* wurtzite CdSe (P63mc), +0.5% biaxial strain in the (10-10) plane: bond-order (force field) volume 27.8 Å3/atom; vs experiment: unstrained CdSe (P63mc): volume 28.05 Å³/atom (diffraction)
* MnP-type RhSb(001), film thickness 12.6 Å: vdW-DF3-opt1 density of electronic states g(E) within roughly 0.2 eV on either side of the Fermi level 0.445 states/eV per atom
* Cu$_{2}$CdSiTe$_{2}$Se$_{2}$ (Fmm2, no. 42), holes: r2SCAN + spin-orbit coupling (remark: The undoped crystal's own electrons and holes change the coefficient by 10 μV/K or more up to 10¹⁸ per cm³ at 600 K and up to 10¹⁹ at 900 K, and the second set's often at heavier doping and lower temperature too. Those values, of which some even have their sign reversed, hang on the gap, and on giving electrons and holes the same relaxation time. r2SCAN usually makes a gap too narrow. HSE06 gives these bands a gap of 1.08 eV) 300 K Seebeck coefficient when doped to 1e+18 carriers per cubic centimeter 426 μV K⁻¹, 300 K Seebeck coefficient when doped to 1e+19 carriers per cubic centimeter 243 μV K⁻¹, 300 K Seebeck coefficient when doped to 1e+20 carriers per cubic centimeter 118 μV K⁻¹, 300 K Seebeck coefficient when doped to 1e+21 carriers per cubic centimeter 71 μV K⁻¹
* TiPtCuAu (I-4m2): DFT (r2SCAN) per-atom electron population of the occupied Au(5d) states 9.5, centre of gravity of the occupied Au 5d states with respect to the Fermi energy -6.01 eV
* I41/amd YSi2(103) on Cmm2 V2MoO8(100): r2SCAN+rVV10 shortest film–substrate distance 1.64 Å, interface dipole (ID) -2.01 eV
* K$_{2}$LiAlH$_{6}$ (R$\bar{3}$m, no. 166), point defect Mg$_{Al}$, 3a site (0, 0, 0), in equilibrium with the host's decomposition products: r2SCAN with HSE06 band edges formation energy at the VBM for charge state +1 0.39 eV, formation energy at the VBM for charge state -1 3.02 eV
* VRh$_{2}$Zn (Pmmm, no. 47): DFT (r2SCAN) average Bader volume of V 9.3 Å3, average Bader volume of Rh 16.8 Å3, average Bader volume of Zn 10.8 Å3
* AgMgPO$_{4}$ (I$\bar{4}$, no. 82): DFT (r2SCAN) 11 component of the elastic stiffness tensor in Voigt notation 103 GPa, 12 component of the elastic stiffness tensor in Voigt notation 54.7 GPa, 13 component of the elastic stiffness tensor in Voigt notation 66.1 GPa, 33 component of the elastic stiffness tensor in Voigt notation 89.4 GPa, 44 component of the elastic stiffness tensor in Voigt notation 20.9 GPa, 66 component of the elastic stiffness tensor in Voigt notation 21.1 GPa
* CaNi$_{2}$In (Pmma, no. 51): DFT (r2SCAN) hyperbolic spectral bandwidth Δ(ħω) 0.00 eV, average interband ε₂ between 800 and 2500 nm 36
* K$_{3}$Sc$_{3}$SnS$_{8}$ (R$\bar{3}$m, no. 166), calculated at 600 K: DFT (r2SCAN) wavenumber below which vibrational modes carry 50% of the heat current 49 1/cm, wavenumber below which vibrational modes carry 90% of the heat current 207 1/cm
* HfAu (P4/nmm, no. 129): DFT (r2SCAN) unscreened plasma frequency 4.5 eV, RMS Fermi speed 0.57 ×10⁶ m/s, spin-summed Fermi-level DOS 0.46 per eV per atom, Eliashberg coupling constant λ 0.26, electron–phonon transport coupling constant λ$_{tr}$ 0.28, phonon energy at which the cumulative transport electron-phonon coupling reaches half its total 12 meV
* PtCu$_{15}$Zn$_{4}$ (P4/mmm, no. 123): DFT (r2SCAN) average partial charge on platinum by Bader partitioning -0.72 e, average partial charge on copper by Bader partitioning -0.01 e, average partial charge on zinc by Bader partitioning 0.24 e